compound & space group & case & theory & mean lattice thermal conductivity at 300 K [W/(m K)] & lattice thermal conductivity across the c axis at 300 K [W/(m K)] & lattice thermal conductivity along the c axis at 300 K [W/(m K)] & mean lattice thermal conductivity at 300 K with a single isotope of each element [W/(m K)] & experiment \\
\hline
ordered Sr$_{0.5}$Ca$_{0.5}$F$_2$ & P4/mmm & (1,1) superlattice & PBEsol & 4.682 & 5.121 & 3.804 & 4.689 & Sr0.5Ca0.5F2 (alloy, Fm-3m): thermal conductivity = 3.38 W/(m K) (295 K) \\